Computed values

We ran r2SCAN on a neutral titanium vacancy (VTi) in TiW (Amm2, no. 38) (site 4d at 0 0.23 0.74, Ti-rich) and found that its formation energy is 2.98 eV.

When amorphous Si23.1Ta8.3Y3.1O53.8N11.8 is calculated with HSE06 (remark: a learned potential made the glass), the theoretical gap with tail states is 3.787 eV.

We ran r2SCAN on CeIn3 (Pm-3m, no. 221) and found that its energy above hull is 0.0 meV/atom, its cohesive energy is 3.33 eV/atom and its density is 7.77 g/cm³.

We ran r2SCAN+rVV10 on CaF10Te2 (C2/c, no. 15) and found that its mean electron effective mass is 1.60 electron masses.

When LiNbTeO6 (R3) is calculated with PBEsol, the lowest optical phonon at the zone centre (negative if imaginary) is 167.3 cm⁻¹, the mean electronic relative permittivity is 5.225, the mean lattice thermal conductivity at 300 K is 10.49 W/(m K), the lattice thermal conductivity across the c axis at 300 K is 9.480 W/(m K), the lattice thermal conductivity along the c axis at 300 K is 12.50 W/(m K) and the mean lattice thermal conductivity at 300 K with a single isotope of each element is 10.56 W/(m K).

When sulfur incorporated on the oxygen sublattice (S_{O}) (site 4 of 4) in Cs2O13V5 (I4mm, no. 107) (1 in 26) is calculated with r2SCAN, the net spin moment of the cell is 2 μB and the largest spin moment on one atom is 0.612 μB.

When Ti on Al's site next to Zn on Al's site in alpha-Al2O3 (R-3c) is calculated with HSE06, the binding energy (positive if they attract) (Ti_Al(+1) + Zn_Al(+1) → Ti_Al–Zn_Al(+2)) is -0.22 eV, the binding energy (positive if they attract) (Ti_Al(+1) + Zn_Al(0) → Ti_Al–Zn_Al(+1)) is 0.19 eV, the binding energy (positive if they attract) (Ti_Al(+1) + Zn_Al(-1) → Ti_Al–Zn_Al(0)) is 0.69 eV, the binding energy (positive if they attract) (Ti_Al(0) + Zn_Al(-1) → Ti_Al–Zn_Al(-1)) is 0.14 eV and the binding energy (positive if they attract) (Ti_Al(-1) + Zn_Al(-1) → Ti_Al–Zn_Al(-2)) is -0.44 eV.

We ran r2SCAN+rVV10 on a SrP (10-10)/GdScO3 (001) stack and found that its work of separation is 1.56 J/m² and its shortest distance across is 2.47 Å.

When Ca5GaSi2 (I4/mcm, no. 140) is calculated with r2SCAN, the net magnetic moment is 0.00 μB per atom.

We ran r2SCAN on Sr6InAl2 (Immm) and found that its net magnetic moment is 0.06 μB per atom.

We ran r2SCAN+rVV10 on Cu2WSe4 (I-42m) and found that its vibrational free energy (50 K) is 29 meV/atom, its vibrational free energy (100 K) is 24 meV/atom, its vibrational free energy (200 K) is 2 meV/atom, its vibrational free energy (298 K) is -31 meV/atom, its vibrational free energy (600 K) is -174 meV/atom and its vibrational free energy (1000 K) is -424 meV/atom.

When AuSbSe3Sr (P21/m, no. 11) is calculated with HSE06, the theoretical band gap with spin-orbit coupling is 0.00 eV.

When conduction electrons in C2O6SrZn (R-3, no. 148) is calculated with r2SCAN + SOC, the Seebeck coefficient at 300 K (doping 1e+18 per cm³) is -496 μV/K, the Seebeck coefficient at 300 K (doping 1e+19 per cm³) is -300 μV/K, the Seebeck coefficient at 300 K (doping 1e+20 per cm³) is -125 μV/K and the Seebeck coefficient at 300 K (doping 1e+21 per cm³) is -33 μV/K.

When Cr8FeMg3O16 (P1, no. 1) is calculated with r2SCAN+U, the nearest neighbours (Mg–O) is 1.96 Å, the nearest neighbours (Cr–O) is 1.99 Å and the nearest neighbours (Fe–O) is 1.99 Å.

When Ir2SnTi (I4/mmm, no. 139) is calculated with r2SCAN (remark: metallic, and in good metals electrons carry most of the heat), the bulk over shear modulus is 2.34, the longitudinal sound speed is 5.05 km/s, the transverse sound speed is 2.63 km/s, the mean sound speed is 2.95 km/s, the Debye temperature is 350 K and the minimum lattice thermal conductivity is 0.92 W/(m K).

When As2HLiSr3 (Pnma, no. 62) is calculated with r2SCAN, the volume is 24.3 Å³ per atom.

When amorphous Zn51Ge30W19 oxide is calculated with r2SCAN+rVV10 (remark: a learned potential made the glass), the density is 5.59 g/cm³.

When Ga10La3Pt (Pmmm, no. 47) is calculated with r2SCAN, the states at Fermi level with spin-orbit coupling is 0.30 per eV per atom.

When B3CMo6 (Amm2, no. 38) (-1% biaxial strain in the (001) plane) is calculated with SevenNet-0 (machine-learned potential), the volume is 11.5 Å³ per atom.

We ran r2SCAN on K2Bi(CO3)(PO4) (P21/m) and found that its field gradient Vzz (K) is 0.83 ×10²¹ V/m², its field gradient's asymmetry (K) is 0.71, its quadrupole coupling size (K) is 1.21 MHz, its highest NQR line (K) is 0.655 MHz, its field gradient Vzz (Bi) is -24.8 ×10²¹ V/m² and its field gradient's asymmetry (Bi) is 0.58.

When BaCuHo2O5 (Pnma) is measured, a = 12.182, b = 5.663, c = 7.134 Å (diffraction, on the paper's own axes). We ran PBEsol on Ho-211 (BaCuHo2O5) and found that its lattice constant a is 12.025 Å, its lattice constant b is 5.598 Å and its lattice constant c is 7.063 Å.

As measured, Mn0.5Zn0.5F2 (alloy, rutile, P42/mnm) has a Curie-Weiss temperature of -49.5 K (Curie-Weiss fit 76-295 K, magnetic susceptibility). We ran r2SCAN+U on ZnMnF4 (C2/c) and found that its Curie Weiss temperature is -13 K.

We ran HSE06 + SOC on free holes in CaP2SrZn (Cmc21, no. 36) and found that its Seebeck coefficient at 600 K (doping 1e+18 per cm³) is 524 μV/K, its Seebeck coefficient at 600 K (doping 1e+19 per cm³) is 328 μV/K, its Seebeck coefficient at 600 K (doping 1e+20 per cm³) is 153 μV/K and its Seebeck coefficient at 600 K (doping 1e+21 per cm³) is 57 μV/K.

We ran r2SCAN+rVV10 on AsBrCd2 (I-42d, no. 122) and found that its mean electron effective mass is 0.12 electron masses.